Calculated properties

r2SCAN gives ZrCoCuSi2 in I-4m2 (remark: metallic, and in good metals electrons carry most of the heat) a Pugh's ratio B/G of 1.68, a longitudinal elastic wave velocity (vl) of 6.84 km s⁻¹, a shear-wave speed cs of 3.94 km s⁻¹, an average sound velocity of 4.38 km s⁻¹, a θD of 543 K and a minimum lattice contribution to the thermal conductivity of 1.4 W m⁻¹ K⁻¹.
r2SCAN gives YGe in I4_1/amd, no. 141 (remark: metallic, and in good metals electrons carry most of the heat) a Pugh's ratio B/G of 2.54, a longitudinal elastic wave velocity (vl) of 4.65 km s⁻¹, a shear-wave speed cs of 2.36 km s⁻¹, an average sound velocity of 2.65 km s⁻¹, a θD of 278 K and a minimum lattice contribution to the thermal conductivity of 0.65 W m⁻¹ K⁻¹.
r2SCAN gives La8Cu3O16 in P1, no. 1 a Pugh's ratio B/G of 2.17, a longitudinal elastic wave velocity (vl) of 5.77 km s⁻¹, a shear-wave speed cs of 3.08 km s⁻¹, an average sound velocity of 3.44 km s⁻¹, a θD of 429 K and a minimum lattice contribution to the thermal conductivity of 1.2 W m⁻¹ K⁻¹.
r2SCAN predicts that MnPd2Cu in P4/mmm, no. 123 (remark: metallic, and in good metals electrons carry most of the heat) has a Pugh's ratio B/G of 2.70, a longitudinal elastic wave velocity (vl) of 4.87 km s⁻¹, a shear-wave speed cs of 2.43 km s⁻¹, an average sound velocity of 2.72 km s⁻¹, a θD of 336 K and a minimum lattice contribution to the thermal conductivity of 0.93 W m⁻¹ K⁻¹.
r2SCAN predicts that LaRhPtGe2 in P4/nmm (remark: metallic, and in good metals electrons carry most of the heat) has a Pugh's ratio B/G of 2.43, a longitudinal elastic wave velocity (vl) of 4.62 km s⁻¹, a shear-wave speed cs of 2.38 km s⁻¹, an average sound velocity of 2.67 km s⁻¹, a θD of 298 K and a minimum lattice contribution to the thermal conductivity of 0.73 W m⁻¹ K⁻¹.
r2SCAN predicts that Ba2(C3O3N3)(OCN) in P-1, no. 2 has a Pugh's ratio B/G of 2.36, a longitudinal elastic wave velocity (vl) of 4.40 km s⁻¹, a shear-wave speed cs of 2.29 km s⁻¹, an average sound velocity of 2.56 km s⁻¹, a θD of 318 K and a minimum lattice contribution to the thermal conductivity of 0.87 W m⁻¹ K⁻¹.
r2SCAN+U predicts that GaTiF6 in P-1 has a Pugh's ratio B/G of 0.88, a longitudinal elastic wave velocity (vl) of 4.38 km s⁻¹, a shear-wave speed cs of 2.95 km s⁻¹, an average sound velocity of 3.22 km s⁻¹, a θD of 412 K and a minimum lattice contribution to the thermal conductivity of 1.1 W m⁻¹ K⁻¹.
r2SCAN predicts that MnRuPtAl in F-43m (remark: metallic, and in good metals electrons carry most of the heat) has a Pugh's ratio B/G of 1.92, a longitudinal elastic wave velocity (vl) of 5.56 km s⁻¹, a shear-wave speed cs of 3.08 km s⁻¹, an average sound velocity of 3.43 km s⁻¹, a θD of 425 K and a minimum lattice contribution to the thermal conductivity of 1.1 W m⁻¹ K⁻¹.
r2SCAN gives Nb7Mo in I4/mmm, no. 139 (remark: metallic, and in good metals electrons carry most of the heat) a Pugh's ratio B/G of 9.99, a longitudinal elastic wave velocity (vl) of 4.87 km s⁻¹, a shear-wave speed cs of 1.45 km s⁻¹, an average sound velocity of 1.65 km s⁻¹, a θD of 189 K and a minimum lattice contribution to the thermal conductivity of 0.64 W m⁻¹ K⁻¹.
r2SCAN predicts that YAgS2 in P3m1, no. 156 has a Pugh's ratio B/G of 3.92, a longitudinal elastic wave velocity (vl) of 4.36 km s⁻¹, a shear-wave speed cs of 1.90 km s⁻¹, an average sound velocity of 2.15 km s⁻¹, a θD of 224 K and a minimum lattice contribution to the thermal conductivity of 0.56 W m⁻¹ K⁻¹.
r2SCAN+U gives Ni2V3W(PO4)6 in P1, no. 1 a Pugh's ratio B/G of 2.76, a longitudinal elastic wave velocity (vl) of 7.45 km s⁻¹, a shear-wave speed cs of 3.68 km s⁻¹, an average sound velocity of 4.13 km s⁻¹, a θD of 536 K and a minimum lattice contribution to the thermal conductivity of 1.6 W m⁻¹ K⁻¹.
r2SCAN gives Sr4Pd2In3 in C2/m (remark: metallic, and in good metals electrons carry most of the heat) a Pugh's ratio B/G of 2.13, a longitudinal elastic wave velocity (vl) of 3.12 km s⁻¹, a shear-wave speed cs of 1.68 km s⁻¹, an average sound velocity of 1.87 km s⁻¹, a θD of 178 K and a minimum lattice contribution to the thermal conductivity of 0.37 W m⁻¹ K⁻¹.
r2SCAN predicts that MnRh3Ga4 in P4/mmm, no. 123 (remark: metallic, and in good metals electrons carry most of the heat) has a Pugh's ratio B/G of 2.42, a longitudinal elastic wave velocity (vl) of 5.08 km s⁻¹, a shear-wave speed cs of 2.62 km s⁻¹, an average sound velocity of 2.93 km s⁻¹, a θD of 365 K and a minimum lattice contribution to the thermal conductivity of 1.0 W m⁻¹ K⁻¹.
r2SCAN gives Sc3MgFe2 in P4/mmm, no. 123 (remark: metallic, and in good metals electrons carry most of the heat) a Pugh's ratio B/G of 1.59, a longitudinal elastic wave velocity (vl) of 5.57 km s⁻¹, a shear-wave speed cs of 3.26 km s⁻¹, an average sound velocity of 3.61 km s⁻¹, a θD of 401 K and a minimum lattice contribution to the thermal conductivity of 0.93 W m⁻¹ K⁻¹.
r2SCAN predicts that CaSi2B2O8 in P-1 has a Pugh's ratio B/G of 1.34, a longitudinal elastic wave velocity (vl) of 9.45 km s⁻¹, a shear-wave speed cs of 5.78 km s⁻¹, an average sound velocity of 6.38 km s⁻¹, a θD of 937 K and a minimum lattice contribution to the thermal conductivity of 2.8 W m⁻¹ K⁻¹. Measurements on CaSi2B2O8 (Pnma) find a mean speed of sound of 5.307 km/s (measured elastic constants) and a Debye temperature of 723 K (single crystal, from elastic constants, mean sound speed from measured single-crystal elastic constants).
r2SCAN+U gives CoGa2TeO8 in Cmmm, no. 65 a Pugh's ratio B/G of 1.87, a longitudinal elastic wave velocity (vl) of 7.53 km s⁻¹, a shear-wave speed cs of 4.20 km s⁻¹, an average sound velocity of 4.68 km s⁻¹, a θD of 646 K and a minimum lattice contribution to the thermal conductivity of 1.9 W m⁻¹ K⁻¹.